Calculated properties

When CuCrS2 (R3m) is measured, the Curie-Weiss temperature is -118.5 K (for Cr, from the magnetic susceptibility, on a powder). When CuCrS2 (R3m) is measured, the Néel temperature is 39 K.
Task: estimate the DFT (r2SCAN) result for trigonal CuCrS$_2$ (copper chromium disulfide) [P3m1].
Answer: critical temperature for antiferromagnetic order 144 K, molecular-field ordering temperature 224 K, Curie–Weiss θ 175 K, bandwidth of the spin-wave dispersion 56 meV and maximum magnon velocity 3.8 km/s

Q: What does DFT (r2SCAN) give for monoclinic Cs$_2$K$_4$Fe$_2$O$_5$ [C2/m]?
A: The critical temperature for antiferromagnetic order is 21 K, the molecular-field ordering temperature is 389 K, the Curie–Weiss θ is -396 K, the bandwidth of the spin-wave dispersion is 19 meV, the maximum magnon velocity is 11 km/s and the lowest magnon velocity is 2.7 km/s.